First-principles data

According to r2SCAN, Ag3SnI2F6 in #12 has a magnetic moment of 0.05 μB/atom.
At the r2SCAN level, BaSrPd2Ga2Sn4 in #38 shows a frequency of the lowest Γ-point optical mode (negative values denote imaginary frequencies) of 62.91 cm⁻¹.
At the r2SCAN level, Mn4GeC2As in #187 shows a mean ε2 over 800–2500 nm (interband only, no Drude term) of 37.
According to HSE06, BiMnO(AsO4) in #2 has a calculated band-gap energy of 3.62 eV.
At the r2SCAN + SOC level, conduction electrons in B6C in #166 (remark: The undoped crystal's own electrons and holes change the coefficient by 10 μV/K or more up to 10²⁰ per cm³ at 300 K, up to 10²⁰ at 600 K and up to 10²¹ at 900 K, and the second set's often at heavier doping and lower temperature too. Those values, of which some even have their sign reversed, hang on the overlap, and on giving electrons and holes the same relaxation time. r2SCAN can close a real gap) shows a maximum PF/τ at room temperature of 1.4 ×10¹⁰ W/(m K² s), a maximum PF/τ at 600 K of 3.9 ×10¹⁰ W/(m K² s) and a maximum PF/τ at 900 K of 4.5 ×10¹⁰ W/(m K² s).
According to r2SCAN, LaCoGe in #129 has an E_above_hull of 37 meV/atom, a cohesion energy of 4.78 eV atom⁻¹ and a D_calc of 7.08 g cm⁻³.
According to r2SCAN + SOC, holes in HgTe in P3221 (remark: The undoped crystal's own electrons and holes change the coefficient by 10 μV/K or more up to 10¹⁸ per cm³ at 600 K and up to 10¹⁹ at 900 K, and the second set's often at heavier doping and lower temperature too. Those values, of which some even have their sign reversed, hang on the gap, and on giving electrons and holes the same relaxation time. r2SCAN usually makes a gap too narrow. HSE06 gives these bands a gap of 0.89 eV) has a maximum PF/τ at room temperature of 6.5 ×10¹⁰ W/(m K² s), a maximum PF/τ at 600 K of 20 ×10¹⁰ W/(m K² s) and a maximum PF/τ at 900 K of 37 ×10¹⁰ W/(m K² s).
According to rMS-RPBEl, C4H6N2Te2Si in #59 (at 1 GPa) has a calculated minimum vertical band gap of 2.852 eV.
At the r2SCAN+rVV10 level, C8H4B2S6 in #14 shows a V/N of 14.7 Å^3/atom. Measurements on C8H4B2S6 (P21/c) find a volume of 15.02 Å³/atom (173 K, diffraction).
At the r2SCAN+rVV10 level, orthorhombic BaZnOS (010) covered by pyrite-type PdAs2 (100) shows a shortest nearest-neighbor distance across the interface of 2.43 Å and an interface dipole barrier of 1.04 eV.
According to PET-OMAD-S (machine-learned potential), ScNbAs in #129 (remark: without LO-TO splitting) has a highest optical phonon frequency at Γ of 264 cm⁻¹.
At the HSE06 + SOC level, holes in MgCdS2 in R3m shows a Seebeck coefficient α for a doping density of 1e+18/cm³ at room temperature of 578 μV K⁻¹, a Seebeck coefficient α for a doping density of 1e+19/cm³ at room temperature of 383 μV K⁻¹, a Seebeck coefficient α for a doping density of 1e+20/cm³ at room temperature of 204 μV K⁻¹ and a Seebeck coefficient α for a doping density of 1e+21/cm³ at room temperature of 62 μV K⁻¹.
At the r2SCAN level, TiRhPt in #194 shows a bare intraband plasma frequency ħω_p of 3.59 eV, a lowest bare plasma energy over all polarisations of 3.18 eV, a ħω of the lowest plasmon of 9.22 eV, a solar-weighted absorptance of an optically thick sample of 42 %, a T_vis of a 10 nm film of 12 % and a bandwidth of hyperbolic dispersion of 0.00 eV.
According to PBEsol, Mn5Rh in P4/mmm has a V/N of 11.6 Å^3/atom.
According to r2SCAN+rVV10, monolayer TiS3 on Ag(111) has an unrelaxed W_sep of 0.769 J/m2, an interfacial spacing of 2.697 Å, a WF of the contact of 4.545 eV and a change in vacuum level upon adsorption of the 2D material of 0.376 eV.
According to r2SCAN+rVV10 with HSE06 band edges, cubic CrN (100) on a cubic RbMnF3 (100) substrate has a valence band discontinuity ΔE_v (positive if higher in the film) of 2.32 eV and a conduction band discontinuity ΔE_c (positive if higher in the film) of -1.55 eV.
At the HSE06 level, a thin (101)-oriented layer of CaCoSb2 (about 8 Å thick (on the ordered crystal's own axes)) shows a density of states within about 0.2 eV of the Fermi energy of 0.261 states/eV per atom and a degree of spin polarisation around E_F of 37.75 %.
At the r2SCAN level, Y2AgIn2 in #12 shows a ratio of absorption cross-section to particle volume for a small sphere suspended in water at wavelengths of 400 to 700 nm of 22 μm²/μm³ and a ratio of absorption cross-section to particle volume for a small sphere suspended in water at wavelengths of 700 to 1350 nm of 7.0 μm²/μm³.
According to HSE06, the 2H-YCuO2(21-30) surface in #194 (CuO2-terminated, with 2 Y beneath, from the bulk band edges) has a surface electron affinity (EA) of 1.12 eV.
At the r2SCAN level, Zr6FeZn2 in #189 shows a bulk modulus B_0 of 98 GPa.
At the r2SCAN level, ScZr2NiCu2Ga3 in Amm2 shows a lightness (L*) of 76, an a* value of 1, a b* (CIELAB color) of -1 and a colour coordinate C* (CIELAB) of 1.
According to HSE06 + SOC, conduction electrons in Li3RhH4 in #63 has a maximum S²σ/τ at room temperature for abs(S) ≥ 100 μV/K of 11 ×10¹⁰ W/(m K² s) and a maximum S²σ/τ at 600 K for abs(S) ≥ 100 μV/K of 41 ×10¹⁰ W/(m K² s).
According to r2SCAN, La at infinite dilution in hexagonal Mn3Ge (remark: it replaces Mn) has a ΔH_soln (at solute saturation) of 4.51 eV and a ΔV of 39.2 Å³ per solute atom.
At the r2SCAN + SOC level, NiCu in #51 shows a m_L(Ni) with spins along the a direction of 0.037 μB and a Ni orbital magnetic moment (spin quantization axis along b) of 0.040 μB.